Calculated properties

1. MgY2SiN4 [I-42m]: r2SCAN E_f -1.3 eV atom⁻¹
2. MnGaSi [I4/mmm], +2% biaxial strain in the (001) plane: WC calculated E_g 0.0 eV
3. Ti6Sn2Si [P-62m]: r2SCAN C_abs/V of a small sphere in water (400–700 nm) 15 μm²/μm³, C_abs/V of a small sphere in water (700–1350 nm) 4.7 μm²/μm³
4. LaAu6Al4 [P-6m2]: r2SCAN ρ × λ (worst axis) 18.9 ×10⁻¹⁶ Ω m²
5. Ba5SiBi2 [Pnma]: r2SCAN+rVV10 calculated E_g 0.8 eV
6. CsNa3Hg4F12 [Im-3]: r2SCAN energy separation ΔE to the next valence band 0.00 eV
7. cubic KTaO3: vdW-DF-C09 cell volume per atom 13 Å3/atom; vs experiment: volume = 12.69 Å³/atom (298 K, diffraction)
8. BiMgTeO6 [P-31c]: r2SCAN bare Drude plasma energy 2.62 eV, smallest principal Drude plasma energy ħω_p 2.39 eV, energy of the lowest-lying plasmon 18.12 eV, interband transition threshold 1.07 eV, solar absorptance α_s (opaque) 77 %, VLT (10 nm film) 74 %
9. (010) C5H6O6U surface [P21/c], H-terminated, with H, H, HC (out of H3C), O, O (out of CO), half a plane of C, half a plane of C, half a plane of C, C (out of CO), 2 H (out of H3C), 2 O and O beneath: r2SCAN+rVV10 specific surface energy 0.4 J m⁻²
10. Ti6PtSn2 [P-62m]: PBEsol DOS near E_F (about ±0.2 eV) 0.933 states/eV per atom, polycrystalline shear modulus in the Voigt-Reuss-Hill approximation 56.27 GPa, Hill-averaged Young's modulus 147.8 GPa, C11 207.5 GPa, C12 108.9 GPa, C13 103.1 GPa
11. Ti2AgAl3 [Cmmm]: HSE06 lowest q = 0 optical phonon frequency ν_opt (minus sign if imaginary) 116.4 1/cm
12. BaCaAu4 [P6/mmm]: r2SCAN reflectance trough wavelength 400 nm, reflectivity at the dip 31 %